First-principles data

SrRuO3 (SRO) (I4/mcm, No. 140), +0.75% isotropic strain within the (001) plane | PET-OMat-S (machine-learned potential) | volume: 12.5 Å^3/atom [measured: unstrained SrRuO3 (Pnma): volume 12.08 Å³/atom (diffraction)]